First-principles data

According to HSE06, a N-on-Si substitution (NSi) in Ga2SiS in I-42d has a (+1/-1) defect level above the top of the valence band of 1.47 eV and a (+1/-1) defect level below the bottom of the conduction band of 0.65 eV.
At the r2SCAN level, CaLa2Ir2 in P4/mbm shows a CIELAB lightness L* of 78, a CIE 1976 a* coordinate of 2, a yellowness (b*) of -3 and a colour coordinate C* (CIELAB) of 3.
According to r²SCAN+rVV10, C6H12PN3S in R3m has a number of electrons in occupied 2p states per C atom of 2.9, a DOS-weighted average of E − E_VBM over occupied C 2p states of -6.08 eV, a number of electrons in occupied 1s states per H atom of 0.7, a DOS-weighted average of E − E_VBM over occupied H 1s states of -6.02 eV, a number of electrons in occupied 3p states per P atom of 2.2 and a DOS-weighted average of E − E_VBM over occupied P 3p states of -5.11 eV.
According to r2SCAN, 6H-SiC in P63mc has a mean atomic volume of 10.3 Å^3/atom. In experiments on it, the volume is 10.36 Å³/atom (6-layer polytype, diffraction).
According to r2SCAN, Sr3Cu2Cd2As4 in P-3m1 has a NN Cu–As separation of 2.51 Å, a NN Cd–As separation of 2.67 Å and a NN Sr–As separation of 3.15 Å.
According to r2SCAN, the (001) surface of Nb7Mo in P4/mmm (ending in Nb over Nb, Nb, Nb and Mo) has a work function of 3.56 eV.
According to r2SCAN, a dilute Ru solute in epsilon-Cu3Sn in Pmmn (remark: it replaces Cu; with a chemical potential of 0.0 eV for the replaced atom) has an enthalpy of solution from the pure element of 0.37 eV.
At the r2SCAN level, CuIn2SbO6 in R3 shows a total solar absorptance of an opaque surface of 88 %, a T_lum (film thickness 10 nm) of 90 %, a hyperbolic spectral bandwidth Δ(ħω) of 0.00 eV and an average interband ε₂ between 800 and 2500 nm of 2.4.
At the r2SCAN level, the 99Ru Mössbauer spectrum of MgNbRu2 in P4/mmm shows a Ru isomer shift δ (vs. Ru metal) of -0.17 mm/s, a ruthenium nuclear quadrupole coupling e²Qq of -0.44 mm/s, a principal EFG component Vzz at the Ru site of -5.65 ×10²¹ V/m² and an EFG asymmetry (Ru) of 0.01.
According to PBEsol, MgAuIn in F-43m has a mean atomic volume of 22.1 Å^3/atom.
At the r2SCAN level, Cs4CaMg3F12 in R-3m shows an elastic tensor component C11 of 83.3 GPa, an elastic tensor component C12 of 31.6 GPa, an elastic tensor component C13 of 31.0 GPa, an elastic tensor component C33 of 104 GPa, an elastic tensor component C44 of 24.2 GPa and an elastic tensor component C14 of -1.0 GPa.
At the r2SCAN level, La2UO6 in Immm shows a ⟨q_Bader⟩(La) of 2.17 e, a ⟨q_Bader⟩(U) of 2.97 e and a ⟨q_Bader⟩(O) of -1.22 e.